Crystal	Symmetry	System	Theory	Remark	Result	experiment
GeAsSe	C2/m	-	r²SCAN+rVV10	-	dNN(Ge–Se) 2.38 Å; distance between nearest arsenic atoms 2.48 Å	-
Mo5CrGa2	P-4m2, #115	-	DFT-r2SCAN	-	calculated bandgap 0.00 eV	-
Mn2FeIr2CoGa2	P-4m2	-	r²SCAN+rVV10	doubtful: it includes the strain energy of another functional's geometry	heat of formation -0.34 eV per atom	-
antiperovskite Fe3SnC	Pm-3m	(111) surface, ending in half a plane of C over Fe3Sn	DFT-r2SCAN	-	electron work function 4.75 eV	-
TlCuSe	P4/nmm, #129	-	r²SCAN+rVV10	-	electric field gradient Vzz at Se -0.032 ×10²¹ V/m²; Se quadrupolar asymmetry parameter ηQ 0.00	-
K2LaSmS4	P2/m	-	r²SCAN+rVV10	4f levels left out	energy above hull (E_hull) 4 meV/atom; ρ_calc 3.72 g/cm^3	-
CrS	C2/c, #15	-	B3LYP	-	calculated minimum direct band gap 2.64 eV	-
MgZr12Al3	P4/mmm, #123	-	DFT-r2SCAN	-	real permittivity ε′ at 633 nm -0.58; imaginary part of the dielectric constant at a wavelength of 633 nm 22	-
CaYNi2	Amm2, #38	-	DFT-r2SCAN	-	lightness in the CIE L*a*b* color space 77; CIELAB a* (+ red, − green) 1; b* -2; chroma C* 2	-
Ra2Cu2US5	C2/m	-	r²SCAN shifted to the HSE06 gap	-	calculated absorption threshold measured from the band-gap energy 0.19 eV; E_onset (direct absorption, α = 10/μm) 2.52 eV; direct absorption coefficient at 589 nm 3.5 per μm; ideal solar cell efficiency η (thickness L = 0.5 μm, direct absorption) 19.9 %	-
LiBi2TaS6	R3, #146	-	r²SCAN shifted to the HSE06 gap	-	calculated absorption threshold measured from the band-gap energy 0.12 eV; E_onset (direct absorption, α = 10/μm) 2.16 eV; direct absorption coefficient at 589 nm 5.9 per μm; ideal solar cell efficiency η (thickness L = 0.5 μm, direct absorption) 22.3 %	-
LaPt2 (100) grown on Ca2Sn (001)	-	-	r²SCAN+rVV10	this method failed a lab check: work of separation	ideal work of separation 1.81 J/m^2	-
CaPdZnGa	R3m, #160	(11-20) facet, 4.3 Å slab	DFT-HSE06	doubtful	DOS within ~0.2 eV of EF 0.441 states/eV per atom	-
Na3CaEu2BiSb2	Amm2, #38	-	r²SCAN+rVV10	-	electric field gradient Vzz at Sb -2.18 ×10²¹ V/m²; Sb quadrupolar asymmetry parameter ηQ 0.22; magnitude of the Sb quadrupole coupling constant 28.6 MHz; max. NQR freq. (Sb) 8.50 MHz	-
YGa3	Pm-3m, #221	-	PET-MAD-S 1.6 (machine-learned potential)	without LO-TO splitting	top zone-centre optical mode 195 cm^-1	-
Pt2Ni2Ge3Si	Pm, #6	-	DFT-r2SCAN	-	heat of formation -0.43 eV per atom	-
orthorhombic perovskite LaTmO3	-	O self-interstitial (O_i)	r²SCAN with HSE06 band edges	4f levels left out	charge-state transition level (+/2+) under the CBM 6.33 eV; charge-state transition level (0/+) referenced to the VBM 0.75 eV; charge-state transition level (0/+) under the CBM 5.70 eV; charge-state transition level (2−/0) referenced to the VBM 2.17 eV; charge-state transition level (2−/0) under the CBM 4.28 eV	-
ZnAl4As4S	R3m, #160	-	TASK	-	directionally averaged hole effective mass (harmonic mean) 0.395 m_e	-
Ba2Si3O8	P2_1, #4	electron carriers	HSE06 with spin–orbit coupling	-	thermopower at 900 K for a doping level of 1e+18 cm⁻³ -534 μV/K; thermopower at 900 K for a doping level of 1e+19 cm⁻³ -337 μV/K; thermopower at 900 K for a doping level of 1e+20 cm⁻³ -150 μV/K	-
P-3m1 MgAl2C2(0001) on F-43m InAs(110)	-	-	r²SCAN+rVV10	-	ideal work of separation 0.72 J/m^2; shortest distance across the interface 2.41 Å; interface dipole potential -0.80 eV	-
Na2Ti2Sb2O	I4/mmm	-	rev-vdW-DF2	-	average volume per atom 20.2 Å^3/atom	volume 20.40 Å³/atom (diffraction)
Hf (0001) grown on GaP (110)	-	-	r²SCAN+rVV10	this method failed a lab check: work of separation	ideal work of separation 2.86 J/m^2	-
GeSeS	P2_1/c, #14	electron carriers	HSE06 with spin–orbit coupling	-	thermopower at 300 K for a doping level of 1e+18 cm⁻³ -498 μV/K; thermopower at 300 K for a doping level of 1e+19 cm⁻³ -302 μV/K; thermopower at 300 K for a doping level of 1e+20 cm⁻³ -128 μV/K; thermopower at 300 K for a doping level of 1e+21 cm⁻³ -38 μV/K	-
Ca2AgBiS4	Fmm2, #42	-	DFT-r2SCAN	-	dNN(Bi–S) 2.65 Å; dNN(Ag–S) 2.69 Å; dNN(Ca–S) 2.83 Å	-
AlP (110) grown on GdGaO3 (001)	-	-	r²SCAN+rVV10	-	ideal work of separation 2.13 J/m^2; shortest distance across the interface 1.84 Å; interface dipole potential 1.16 eV	-
CrB-type YSi	-	-	DFT-r2SCAN	-	lattice vibrational free energy at 50 K 39 meV/atom; lattice vibrational free energy at 100 K 36 meV/atom; lattice vibrational free energy at 200 K 22 meV/atom; lattice vibrational free energy at 298 K -2 meV/atom; lattice vibrational free energy at 600 K -118 meV/atom; lattice vibrational free energy at 1000 K -330 meV/atom	-
KPr(SeO4)2	P2_1/c, #14	-	DFT-r2SCAN	-	electric field gradient Vzz at K 0.93 ×10²¹ V/m²; K quadrupolar asymmetry parameter ηQ 0.96; magnitude of the K quadrupole coupling constant 1.35 MHz; max. NQR freq. (K) 0.774 MHz	-
ScZr2Zn2	Cmcm, #63	-	DFT-r2SCAN	-	elastic stiffness constant C11 130 GPa; elastic stiffness constant C12 80.9 GPa; elastic stiffness constant C13 71.3 GPa; elastic stiffness constant C22 172 GPa; elastic stiffness constant C23 39.6 GPa; elastic stiffness constant C33 167 GPa	-
SrBi2Te4	Cmcm, #63	-	r²SCAN+rVV10	-	electron DOS effective mass 0.27 m_e; conduction-band effective DOS at 300 K 3.5e+18 cm^-3; spacing of the two lowest CBs 0.01 eV; mh 0.59 m_e; valence-band density-of-states effective mass 0.59 m_e; valence-band effective DOS at 300 K 1.1e+19 cm^-3	-
Ba3Sc3Ge2SbO14	P321, #150	-	DFT-HSE06	-	calculated lowest direct bandgap 5.321 eV	-
amorphous Sn0.7Nb0.3O2.15 on InP	-	-	r²SCAN with hybrid band edges	a learned potential made the glass; this method failed its lab check	conduction band discontinuity ΔEc (positive if higher in the insulator) 0.341 eV; valence band discontinuity ΔEv (positive if higher in the semiconductor) 2.61 eV	-
BiTaO4	Pnc2, #30	electron carriers	r²SCAN with spin–orbit coupling	-	maximum power factor per unit relaxation time (PF/τ) at 300 K 15 ×10¹⁰ W/(m K² s); maximum power factor per unit relaxation time (PF/τ) at 600 K 27 ×10¹⁰ W/(m K² s); maximum power factor per unit relaxation time (PF/τ) at 900 K 34 ×10¹⁰ W/(m K² s)	-